{"formula": "intermetallic Nb₈In", "sg": "I4/mmm", "xc": "r²SCAN", "Drude plasma energy [eV]": 4.5, "root-mean-square Fermi velocity [×10⁶ m/s]": 0.38, "spin-summed Fermi-level DOS [per eV per atom]": 1.01, "electron-phonon coupling parameter λep": 1.00, "transport electron-phonon coupling constant": 0.95, "median phonon energy weighted by α_tr²F(ω)/ω [meV]": 15}
{"formula": "Zr₂N (zirconium nitride)", "sg": "I4₁/amd", "xc": "r²SCAN", "Drude plasma frequency in the a direction [eV]": 3.2, "c-axis plasma frequency [eV]": 3.3}
{"formula": "half-Heusler MgCuBi", "xc": "PBEsol + spin-orbit coupling", "Drude plasma energy [eV]": 3.4, "root-mean-square Fermi velocity [×10⁶ m/s]": 0.73, "spin-summed Fermi-level DOS [per eV per atom]": 0.17, "electron-phonon coupling parameter λep": 0.18, "transport electron-phonon coupling constant": 0.17, "median phonon energy weighted by α_tr²F(ω)/ω [meV]": 9.9}
{"formula": "intermetallic SrHg₃", "sg": "P6₃/mmc", "xc": "r²SCAN", "Drude plasma frequency in the a direction [eV]": 5.0, "c-axis plasma frequency [eV]": 5.8}
{"formula": "CaPd₂P₂ (calcium palladium phosphide)", "sg": "I4/mmm", "experiment": "electron–phonon coupling constant = 0.46 (single crystal, by McMillan's formula)", "xc": "r²SCAN", "Drude plasma energy [eV]": 5.1, "root-mean-square Fermi velocity [×10⁶ m/s]": 0.69, "spin-summed Fermi-level DOS [per eV per atom]": 0.35, "electron-phonon coupling parameter λep": 0.47, "transport electron-phonon coupling constant": 0.48, "median phonon energy weighted by α_tr²F(ω)/ω [meV]": 12}
{"formula": "TaB", "sg": "Cmcm", "xc": "PBEsol + spin-orbit coupling", "Drude plasma frequency in the a direction [eV]": 3.9, "ħω_p,b [eV]": 4.8, "c-axis plasma frequency [eV]": 4.8}
{"formula": "TaMoC (tantalum molybdenum carbide)", "sg": "P4/nmm", "xc": "PBEsol + spin-orbit coupling", "Drude plasma frequency in the a direction [eV]": 6.0, "c-axis plasma frequency [eV]": 5.5}
{"formula": "Co₂AlSi₂ (cobalt aluminum silicide)", "sg": "P3̄m1", "xc": "r²SCAN", "Drude plasma energy [eV]": 4.5, "root-mean-square Fermi velocity [×10⁶ m/s]": 0.58, "logarithmic moment ωln of the Eliashberg function [meV]": 30, "λ-weighted rms phonon frequency √⟨ω²⟩ [meV]": 34, "product λ⟨ω²⟩ of electron-phonon coupling strength and mean-square phonon energy [meV²]": 190, "phonon energy at which the cumulative electron-phonon coupling λ(ω) reaches half its total [meV]": 32}
{"formula": "LaY2Cu2Al7", "sg": "R-3m", "xc": "r²SCAN", "Drude plasma frequency in the a direction [eV]": 4.0, "c-axis plasma frequency [eV]": 3.4}
{"formula": "α-PdBi₂", "sg": "C2/m", "experiment": "electron–phonon coupling constant = 0.54 (alpha, monoclinic centrosymmetric, single crystal, by McMillan's formula, heat capacity with McMillan analysis)", "xc": "PBEsol + spin-orbit coupling", "Drude plasma energy [eV]": 3.7, "root-mean-square Fermi velocity [×10⁶ m/s]": 0.61, "spin-summed Fermi-level DOS [per eV per atom]": 0.36, "electron-phonon coupling parameter λep": 0.51, "transport electron-phonon coupling constant": 0.51, "median phonon energy weighted by α_tr²F(ω)/ω [meV]": 7.6}
{"formula": "intermetallic Ta₅Mo₄Mn", "sg": "P4/mmm", "xc": "PBEsol + spin-orbit coupling", "Drude plasma energy [eV]": 6.6, "root-mean-square Fermi velocity [×10⁶ m/s]": 0.74, "spin-summed Fermi-level DOS [per eV per atom]": 0.49, "electron-phonon coupling parameter λep": 0.22, "transport electron-phonon coupling constant": 0.21, "median phonon energy weighted by α_tr²F(ω)/ω [meV]": 22}
{"formula": "C15 LuIr₂", "xc": "PBEsol + spin-orbit coupling", "Drude plasma energy [eV]": 2.3, "root-mean-square Fermi velocity [×10⁶ m/s]": 0.20, "spin-summed Fermi-level DOS [per eV per atom]": 0.84, "electron-phonon coupling parameter λep": 0.55, "transport electron-phonon coupling constant": 0.62, "median phonon energy weighted by α_tr²F(ω)/ω [meV]": 12}